Simulation summary

PBEsol gives orthorhombic FeAs₂ [Pnnm] an average volume per atom of 14.7 Å3/atom. Experimentally, it has a volume of 15.24 Å³/atom (diffraction).

r2SCAN predicts that A15 Mo3Si [Pm-3n] has an average volume per atom of 14.6 Å3/atom. Measurements on it find a volume of 14.61 Å³/atom (diffraction).

r2SCAN gives bcc Rb (+2.4% equibiaxial strain in (111)) an average volume per atom of 98.0 Å3/atom. When unstrained Rb (Im-3m) is measured, the volume is 88.23 Å³/atom (77 K, diffraction).

r2SCAN predicts that HfRuSi [P-62m] has an average volume per atom of 15.5 Å3/atom.

EAM (force field) gives hexagonal TaWCo₆ [P6̄m2] an average volume per atom of 12.2 Å3/atom.

r2SCAN predicts that GdCoGe [Pnma] has an average volume per atom of 18.0 Å3/atom.

PBE predicts that tetragonal Pb₂HfTiO₆ [P4mm] (+0.8% equibiaxial strain in (001)) has an average volume per atom of 13.8 Å3/atom.

r2SCAN gives ZrAl3-type Pd3In [I4/mmm] an average volume per atom of 16.0 Å3/atom.

r2SCAN predicts that monoclinic VMnCo₃Sn [C2/m] has an average volume per atom of 13.1 Å3/atom.

PBE predicts that rhombohedral PbMgSe₂ [R3̄m] has an average volume per atom of 25.4 Å3/atom.

PET-OMat-S (machine-learned potential) gives hexagonal NaCu₂ [P6/mmm] an average volume per atom of 18.3 Å3/atom.

PBEsol predicts that rosiaite (PbSb₂O₆) (+1% equibiaxial strain in (0001)) has an average volume per atom of 14.8 Å3/atom. When unstrained PbSb2O6 (P-31m) is measured, the volume is 14.54 Å³/atom (diffraction).

PBEsol predicts that orthorhombic LiC [Immm] has an average volume per atom of 11.6 Å3/atom. As measured, it has a volume of 11.99 Å³/atom (diffraction).

r2SCAN gives orthorhombic MnCr₂O₆ [Pnnm] an average volume per atom of 9.3 Å3/atom.

optB86b-vdW gives anti-K2NiF4-type K₄OBr₂ an average volume per atom of 30.6 Å3/atom. In the lab, it shows a volume of 31.25 Å³/atom (diffraction).

PBEsol gives B2 HfRu [Pm3̄m] an average volume per atom of 16.5 Å3/atom. In experiments on it, the volume is 16.90 Å³/atom (diffraction).

r2SCAN predicts that monoclinic CmAu₂Ge₂ [P2₁/m] has an average volume per atom of 20.4 Å3/atom.

r2SCAN gives orthorhombic NiCuSb₂ [Pnnm] an average volume per atom of 18.2 Å3/atom. In the lab, NiCuSb2 (P-3m1) shows a volume of 18.26 Å³/atom (diffraction).

PET-OMAD-S (machine-learned potential) gives rock-salt LiBr an average volume per atom of 19.8 Å3/atom. As measured, it has a volume of 20.81 Å³/atom (diffraction).

PET-OMat-S (machine-learned potential) predicts that tetragonal Al₂AsSb [P4̄m2] (pressurized to 1 GPa) has an average volume per atom of 26.3 Å3/atom.

r2SCAN gives tetragonal BaNi₂SiP₃ [P4₂/mmc] an average volume per atom of 18.0 Å3/atom.

r2SCAN predicts that hexagonal Hf₅CuSn₃ [P6₃/mcm] has an average volume per atom of 20.4 Å3/atom.

PET-OMAD-S (machine-learned potential) predicts that monoclinic Al₂S₃ [Cc] has an average volume per atom of 21.2 Å3/atom.

r2SCAN+D4 predicts that AgPS3 [C2/m] has an average volume per atom of 21.2 Å3/atom. In the lab, AgPS3 (C2/m) shows a volume of 21.13 Å³/atom (diffraction).